r2SCAN+rVV10 with HSE06 band edges run on O1-NiO₂ (space group P3̄m1, trigonal), Oᵢ, atomic chemical potentials pinned by the products of host decomposition (remark: further charges may be stable) finished: formation energy (E_F = E_g/2) = 1.63 eV
HISS run on MnSi₂(001) surface (space group I4/mmm, tetragonal), 7.3 Å slab (remark: doubtful) finished: E_vac − E_F = 4.52 eV
r2SCAN+rVV10 run on C₉H₉Br₃ (space group P1̄, triclinic) finished: elastic tensor component C11 = 17.8 GPa, elastic tensor component C12 = 3.5 GPa, elastic tensor component C13 = 8.1 GPa, elastic tensor component C22 = 36.0 GPa, elastic tensor component C23 = 7.6 GPa, elastic tensor component C33 = 27.8 GPa
DFT (r2SCAN) run on Ag₂Mg₂Ba (space group I4/mmm, tetragonal) finished: Ba 5d projected DOS at the Fermi level (states/eV per Ba atom) = 0.73, Ag 4d projected DOS at the Fermi level (states/eV per Ag atom) = 0.023
HSE06+D3 run on BiSbTe₃ (space group R3m, rhombohedral) finished: net magnetic moment μ = 0.00 μ_B/atom
Tersoff (force field) run on zincite (ZnO), -3% (101̄0) biaxial strain finished: average volume per atom = 11.6 Å3/atom [observed: unstrained ZnO (P63mc): volume = 11.90 Å³/atom (293 K, diffraction)]
r2SCAN+rVV10 with HSE06 band edges run on orpiment (As₂S₃), Cr_{As}, 4e Wyckoff site, (x, y, z) = (0.38, 0.18, 0.01) finished: (+1/0) defect level above the top of the valence band = 0.41 eV, (+1/0) defect level below the bottom of the conduction band = 2.31 eV, (0/−1) defect level above the top of the valence band = 1.97 eV, (0/−1) defect level below the bottom of the conduction band = 0.75 eV
hybrid DFT (HSE06) run on Zn₄La₂MgSi₃ (space group C222, orthorhombic), Sb_{Si} (4-fold site), 1 of 9 replaced (remark: doubtful) finished: average DOS within approximately ±0.4 eV of the Fermi level = 0.283 states/eV per atom
r2SCAN+U run on Tl4Ni3PdO14 (space group R-3m), temperature: 300 finished: c-axis lattice thermal conductivity at 300 K from the Boltzmann transport equation with r2SCAN+U = 4.56 W/mK
hybrid DFT (HSE06) run on Zr6O11 (space group Pmm2), (010) surface, ending in Zr3O6 over Zr3O5, from the bulk band edges finished: surface ionization potential (IP) = 2.94 eV
r2SCAN + spin-orbit coupling run on Ni₂BaP₄ (space group Immm, orthorhombic) (remark: The undoped crystal's own electrons and holes change the coefficient by 10 μV/K or more up to 10²¹ per cm³ at 300 K, up to 10²¹ at 600 K and up to 10²¹ at 900 K, and the second set's often at heavier doping and lower temperature too. Those values hang on the overlap, and on giving electrons and holes the same relaxation time. r2SCAN can close a real gap. HSE06 gives these bands no gap) finished: intrinsic thermopower at 300 K with a scattering rate proportional to the density of states = 0 uV/K, intrinsic thermopower at 600 K with a scattering rate proportional to the density of states = -3 uV/K, intrinsic thermopower at 900 K with a scattering rate proportional to the density of states = -5 uV/K
HSEsol run on Nb2S (space group P4/nmm), +1% uniaxial strain along [110] finished: calculated electronic band gap = 0.00 eV
hybrid DFT (HSE06) run on calcite-type CdCO₃, under an applied pressure of 4.5 GPa finished: calculated lowest direct band-gap energy E_dir = 5.505 eV
DFT (r2SCAN) run on Al₃₁ZnIr₃₂ (space group R3m, rhombohedral) finished: shear modulus of elasticity = 125 GPa, elastic modulus (E) = 321 GPa
DFT (r2SCAN) run on BiAlO3 (space group P4mm) finished: CBM effective mass = 0.35 mₑ
DFT (r2SCAN) run on hexagonal GaP finished: temperature derivative of thermal pressure in the a direction at 300 K = 1.3 MPa/K, ∂P_b/∂T at constant strain at 300 K = 1.3 MPa/K, thermal pressure coefficient along the c axis at 300 K = 1.4 MPa/K